Computed values

crystal & space group & case & theory & remark & result & experiment \\
\hline
CaCN2 & R-3m & - & r²SCAN & - & formation energy from the elements -1.02 eV atom⁻¹ & formation enthalpy -352 kJ/mol (298 K) \\
silicon containing 10^18.8 gallium atoms per cm³ as grown in a 10^−2.5 bar hydrogen ambient at 850 °C & - & - & VASP (PBEsol with hybrid band edges) & - & log₁₀(p/cm⁻³) 18.71; thermal ionisation energy of the acceptor 0.0431 eV; compensating charge density (log10 of the value in cm⁻³) 12.6; log10 of the solid solubility limit in atoms/cm³ 19.35; dopant supersaturation -0.230 eV & - \\
tetragonal SnSiO4 & I4_1/amd & - & r²SCAN & - & electron density-of-states effective mass 0.30 m_0; electron effective mass in the lightest direction 0.30 m_0; heaviest principal electron mass 0.32 m_0; splitting between the lowest and next conduction bands at the conduction band minimum 2.04 eV; valence-band DOS effective mass 2.99 m_0; mh* along the lightest direction 1.87 m_0 & - \\
rhombohedral BiCs3Br6 & R-3c & - & PBE & - & D_calc 3.73 g/cm^3; energy above the convex hull of competing phases -19 meV per atom; atomization energy per atom 2.75 eV atom⁻¹ & - \\
trigonal ZnMg2P2 & P3m1 & - & evGW0 & - & calculated electronic band gap 1.73 eV & - \\
tetragonal CuBSe2 & P-4m2 & - & HSE06 & - & calculated lowest direct bandgap 1.44 eV; D_calc 5.65 g/cm^3; energy above the convex hull of competing phases 106 meV per atom & - \\
TaOs2B6 & Cmcm & no spin & r²SCAN & - & bulk modulus K 321 GPa & - \\
tetragonal Na3PSe4 & P-42_1c & germanium dopant on a phosphorus site, 1 out of 4 & PBE & - & substitution energy E_sub 0.29 eV & - \\
Al3P2N & P3m1 & - & PBE & - & formation energy from the elements -0.65 eV atom⁻¹ & - \\
GaTe & - & free-standing 2D crystal, bilayer, parallel stacking, Te above a hollow site & r²SCAN & doubtful & E_vac − E_VBM 5.04 eV & - \\
hexagonal Bi2Ag3NaO6 & P6_322 & - & r²SCAN & - & V/N 16.6 Å³ per atom & - \\
Ra2AcTaO6 & R-3 & - & r2SCANh & - & V/N 17.3 Å³ per atom & - \\
Ti2VCN2 & I4mm & - & PET-OMat-S (machine-learned potential) & without LO-TO splitting & highest optical phonon frequency at Γ 644 cm⁻¹ & - \\
trigonal Zr2MoC2N & P3m1 & - & PBEsol & - & min. optical phonon freq. at Γ (imag. as negative) 122.6 cm⁻¹ & - \\
hexagonal Cs2S2 & P6_3/mmc & - & r2SCAN+rVV10 & - & V/N 35.3 Å³ per atom & Cs2S2 (Immm): volume 43.97 Å³/atom (diffraction) \\
monoclinic BiTlTe2 & C2/m & - & PET-OMAD-S (machine-learned potential) & - & Debye temperature from elastic constants 149.7 K & - \\